Computed values

1. Mn1 S4 Zn3 (I-42m), temperature: 300: r2SCAN+rVV10 (remark: without scattering by spins) lattice thermal conductivity in its best direction at 300 K by the Boltzmann equation in r2SCAN 25.30 W/(m K), mean lattice thermal conductivity with one isotope of each element at 300 K by the Boltzmann equation in r2SCAN 26.83 W/(m K), lattice thermal conductivity along a at 300 K by the Boltzmann equation in r2SCAN 25.30 W/(m K), lattice thermal conductivity along b at 300 K by the Boltzmann equation in r2SCAN 25.30 W/(m K), lattice thermal conductivity along c at 300 K by the Boltzmann equation in r2SCAN 24.38 W/(m K)
2. YAlO3 (Pnma), temperature: 300: DFT-r2SCAN lattice thermal conductivity in its best direction at 300 K by the Boltzmann equation in r2SCAN 12.31 W/(m K), mean lattice thermal conductivity with one isotope of each element at 300 K by the Boltzmann equation in r2SCAN 11.33 W/(m K), share of the heat-carrying phonons' scattering that is by four-phonon collisions at 300 K by the Boltzmann equation in r2SCAN 3.2 %, free path beyond which half of the heat is carried at 300 K by the Boltzmann equation in r2SCAN 80.8 nm, lattice thermal conductivity along a at 300 K by the Boltzmann equation in r2SCAN 9.72 W/(m K), lattice thermal conductivity along b at 300 K by the Boltzmann equation in r2SCAN 12.31 W/(m K); vs experimental value: thermal conductivity 11 W/(m K) (orthorhombic)
3. Mg2GeSiN4 (Pc), temperature: 300: DFT-r2SCAN lattice thermal conductivity in its best direction at 300 K by the Boltzmann equation in r2SCAN 58.82 W/(m K), mean lattice thermal conductivity with one isotope of each element at 300 K by the Boltzmann equation in r2SCAN 59.68 W/(m K), share of the heat-carrying phonons' scattering that is by four-phonon collisions at 300 K by the Boltzmann equation in r2SCAN 1.8 %, free path beyond which half of the heat is carried at 300 K by the Boltzmann equation in r2SCAN 275.9 nm, lattice thermal conductivity along a at 300 K by the Boltzmann equation in r2SCAN 57.57 W/(m K), lattice thermal conductivity along b at 300 K by the Boltzmann equation in r2SCAN 52.38 W/(m K)
4. Be1 O1 (P63mc): DFT-r2SCAN lattice thermal conductivity in its best direction at 300 K by the Boltzmann equation in r2SCAN 339.75 W/(m K)
5. Cu3SbSe4 (I-42m), temperature: 300: r2SCAN+rVV10 (remark: without scattering by electrons) lattice thermal conductivity in its best direction at 300 K by the Boltzmann equation in r2SCAN 5.02 W/(m K), mean lattice thermal conductivity with one isotope of each element at 300 K by the Boltzmann equation in r2SCAN 4.75 W/(m K), lattice thermal conductivity along a at 300 K by the Boltzmann equation in r2SCAN 5.02 W/(m K), lattice thermal conductivity along b at 300 K by the Boltzmann equation in r2SCAN 5.02 W/(m K), lattice thermal conductivity along c at 300 K by the Boltzmann equation in r2SCAN 4.12 W/(m K); vs experimental value: thermal conductivity 3 W/(m K) (stannite type, 298 K), thermal conductivity 3.11 W/(m K) (polycrystal, 300 K, laser flash)
6. Mg1 O5 Sn2 (Cmcm): DFT-r2SCAN lattice thermal conductivity in its best direction at 300 K by the Boltzmann equation in r2SCAN 11.99 W/(m K)
7. Cd1 Po1 (F-43m), temperature: 300: r2SCAN+rVV10 (remark: without scattering by electrons) lattice thermal conductivity in its best direction at 300 K by the Boltzmann equation in r2SCAN 2.45 W/(m K), mean lattice thermal conductivity with one isotope of each element at 300 K by the Boltzmann equation in r2SCAN 2.47 W/(m K), lattice thermal conductivity along a at 300 K by the Boltzmann equation in r2SCAN 2.45 W/(m K), lattice thermal conductivity along b at 300 K by the Boltzmann equation in r2SCAN 2.45 W/(m K), lattice thermal conductivity along c at 300 K by the Boltzmann equation in r2SCAN 2.45 W/(m K)
8. MgHgZn2O4 (I-42m): DFT-r2SCAN lattice thermal conductivity in its best direction at 300 K by the Boltzmann equation in r2SCAN 4.85 W/(m K)